First-principles data

At the a learned potential, harmonic, at constant volume, on a structure that the potential relaxed and DFT didn't level, RbMn3CrO8 in P-3m1 (element: Rb) shows a harmonic phonon heat capacity at 298 K calculated with a machine-learned potential of 231 J/(mol K). At the a learned potential, harmonic, at constant volume, on a structure that the potential relaxed and DFT didn't level, LiGdO2 in Cmc21, No. 36 shows a harmonic phonon heat capacity at 298 K calculated with a machine-learned potential of 76.4 J/(mol K). According to a learned potential, harmonic, at constant volume, on a structure that the potential relaxed and DFT didn't, RbVCl6 in R-3, No. 148 (element: Rb) has a harmonic phonon heat capacity at 298 K calculated with a machine-learned potential of 186.4 J/(mol K). At the a learned potential, harmonic, at constant volume, on a structure that the potential relaxed and DFT didn't level, KPdNO5 in P3, No. 143 shows a harmonic phonon heat capacity at 298 K calculated with a machine-learned potential of 135.2 J/(mol K). At the a learned potential, harmonic, at constant volume, on a structure that the potential relaxed and DFT didn't level, TlInS2 in I-4m2, No. 119 shows a harmonic phonon heat capacity at 298 K calculated with a machine-learned potential of 93.6 J/(mol K). At the PET-OMAD, harmonic, at constant volume, on a structure that the potential relaxed and DFT didn't level, Ba3GeO in R-3c, No. 167 (element: Ba) shows a harmonic phonon heat capacity at 298 K calculated with a machine-learned potential of 120.5 J/(mol K). According to a learned potential, harmonic, at constant volume, on a structure that the potential relaxed and DFT didn't, NaBF4 in Pmn21, No. 31 has a harmonic phonon heat capacity at 298 K calculated with a machine-learned potential of 105.6 J/(mol K). Measurements on NaBF4 (Cmcm) find a heat capacity of 120.3 J/(mol K) (298.15 K, evaluated compilation). According to a learned potential, harmonic, at constant volume, on a structure that the potential relaxed and DFT didn't, MgCl2 in Pnnm, No. 58 has a harmonic phonon heat capacity at 298 K calculated with a machine-learned potential of 68.7 J/(mol K). In the lab, MgCl2 (R-3m) shows a heat capacity of 17.04 cal/(mol K) (298 K). According to a learned potential, harmonic, at constant volume, on a structure that the potential relaxed and DFT didn't, Zr5F16 in P4/nnc, No. 126 has a harmonic phonon heat capacity at 298 K calculated with a machine-learned potential of 433 J/(mol K). At the a learned potential, harmonic, at constant volume, on a structure that the potential relaxed and DFT didn't level, KMnVO4 in Pca21, No. 29 shows a harmonic phonon heat capacity at 298 K calculated with a machine-learned potential of 135.8 J/(mol K). According to PET-MAD, harmonic, at constant volume, on a structure that the potential relaxed and DFT didn't, LiSr2CuP2 in Pmmn, No. 59 has a harmonic phonon heat capacity at 298 K calculated with a machine-learned potential of 136.8 J/(mol K). At the a learned potential, harmonic, at constant volume, on a structure that the potential relaxed and DFT didn't level, Gd2IrPtH4 in Amm2, No. 38 (element: H) shows a harmonic phonon heat capacity at 298 K calculated with a machine-learned potential of 113.6 J/(mol K).